Simulation summary

Li2AcNpF8 (lithium actinium neptunium fluoride) (I-4) / r²SCAN+U / d_NN(Li–F): 1.89 Å / d_NN(Np–F): 2.39 Å / d_NN(Ac–F): 2.48 Å
tetragonal AgLaOS(001)/hexagonal MoSe2(0001) / r²SCAN+rVV10 with HSE06 band edges / band offset VBM(AgLaOS) − VBM(MoSe2): 0.741 eV / band offset CBM(AgLaOS) − CBM(MoSe2): 1.73 eV
intermetallic MnRh2In (P4/mmm), +2% biaxial strain in the (001) plane / optB86b-vdW / magnetic moment per atom: 1.1 μB per atom
NaPbLaCl6 (sodium lead lanthanum chloride) (P-31c) / r²SCAN+rVV10 / atomic volume: 30 A^3/atom
Cu1 K2 N6 O12 Sr1 (Fmmm) / DFT-r2SCAN / atomic volume: 13 A^3/atom; vs expt.: volume 13.56 Å³/atom (diffraction)
Fe2IrCl8 (iron iridium chloride) (Cm) / DFT-HSE06 / largest magnitude of the magnetisation integrated over one Fe-centred atomic sphere: 3.89 μB / largest magnitude of the magnetisation integrated over one Cl-centred atomic sphere: 0.21 μB
VMnPtGa (F-43m) / DFT-r2SCAN / E_f: -0.6 eV/atom
Ag4AuSe2 (silver gold selenide) (Cc) / DFT-r2SCAN / Bader volume averaged over Ag sites: 18.2 Å^3 / Bader volume averaged over Au sites: 20.9 Å^3 / Bader volume averaged over Se sites: 24.1 Å^3